We ran DFT (r2SCAN) on cubic perovskite rubidium tantalate and found that its volume is 13.1 Å³ per atom. Experimentally, RbTaO3 (C2/m) has a volume of 16.53 Å³/atom (diffraction). We ran MACE-MPA-0 (machine-learned potential) on orthorhombic copper(I) aluminate in Pna2₁, #33 and found that its volume is 11.4 Å³ per atom. Experimentally, CuAlO2 (R-3m) has a volume of 10.04 Å³/atom (diffraction).